Computed values

Formula  Space group  Case  Method  Result  experiment
Mg16TaAl12  I-43m, no. 217  -  DFT-r2SCAN  E_hull 69 meV atom⁻¹; cohesive energy 2.70 eV atom⁻¹; DOS at the Fermi level 0.47 per eV per atom; band value of the electronic specific heat coefficient 31.9 mJ/(mol K²); crystallographic density Dx 2.66 g/cm³; formation energy with SOC 0.004 eV atom⁻¹  -
Zr2Co  I4/mmm  on the lattice of Ti2Co  PBEsol+DMFT  Sommerfeld parameter γ 7.455 mJ/(mol K²)  unstrained Zr2Co (I4/mcm): Sommerfeld coefficient 27.99 mJ/(mol K²) (at a low temperature, by calorimetry)
BaSr2CaCu  P4/mmm, no. 123  -  DFT-r2SCAN  E_hull 97 meV atom⁻¹; cohesive energy 2.27 eV atom⁻¹; DOS at the Fermi level 0.83 per eV per atom; band value of the electronic specific heat coefficient 9.80 mJ/(mol K²); crystallographic density Dx 2.93 g/cm³  -
ZrFe6Ga6  Immm, no. 71  -  DFT-r2SCAN  E_hull 0.0 meV atom⁻¹; cohesive energy 4.17 eV atom⁻¹; DOS at the Fermi level 0.37 per eV per atom; band value of the electronic specific heat coefficient 11.3 mJ/(mol K²); crystallographic density Dx 7.75 g/cm³  -
AgInCr4Se8  F-43m, no. 216  -  DFT-r2SCAN  heat capacity at 50 K and constant volume 99 J/(mol K); heat capacity at 100 K and constant volume 218 J/(mol K); heat capacity at 200 K and constant volume 305 J/(mol K); heat capacity at 298 K and constant volume 328 J/(mol K); heat capacity at 600 K and constant volume 343 J/(mol K); heat capacity at 1000 K and constant volume 347 J/(mol K)  -
Ag2PO4  I4/mmm  -  DFT-r2SCAN  vibrational contribution to the entropy at 50 K 33.6 J/(mol K); vibrational contribution to the entropy at 100 K 74.9 J/(mol K); vibrational contribution to the entropy at 200 K 138.6 J/(mol K); vibrational contribution to the entropy at 298 K 186.2 J/(mol K); vibrational contribution to the entropy at 600 K 287.7 J/(mol K); vibrational contribution to the entropy at 1000 K 371.0 J/(mol K)  -
ZrPd4Zn5  P4/mmm  -  DFT-r2SCAN  E_hull 42 meV atom⁻¹; cohesive energy 3.47 eV atom⁻¹; DOS at the Fermi level 0.39 per eV per atom; band value of the electronic specific heat coefficient 9.1 mJ/(mol K²); crystallographic density Dx 9.48 g/cm³  -
Ba2Pt4CuZn3  P-4m2, no. 115  -  DFT-r2SCAN  E_hull 80 meV atom⁻¹; cohesive energy 4.13 eV atom⁻¹; DOS at the Fermi level 0.25 per eV per atom; band value of the electronic specific heat coefficient 6.0 mJ/(mol K²); crystallographic density Dx 10.79 g/cm³; formation energy with SOC -0.583 eV atom⁻¹  -
L12 PtNi3  -  +2% biaxial strain parallel to (110)  PBEsol+DMFT  Sommerfeld parameter γ 45.48 mJ/(mol K²)  -
Cd2Ti3O8  C2/m, no. 12  -  r²SCAN, harmonic  r2SCAN ratio of the top to the bottom of the first phonon gap (1 if gapless) 1; r2SCAN-calculated energy of zero-point motion 65.3 meV atom⁻¹; lattice vibrational entropy (r2SCAN, T = 298 K) 263 J/(mol K)  -
Ag2InTe3  Cc, no. 9  -  r²SCAN+rVV10  E_hull 56 meV atom⁻¹; cohesive energy 2.93 eV atom⁻¹; DOS at the Fermi level 0.47 per eV per atom; band value of the electronic specific heat coefficient 6.60 mJ/(mol K²); crystallographic density Dx 6.11 g/cm³; formation energy with SOC -0.182 eV atom⁻¹  -
PrMnSi  P4/nmm, no. 129  -  PBEsol+DMFT  Sommerfeld parameter γ 27.525 mJ/(mol K²)  -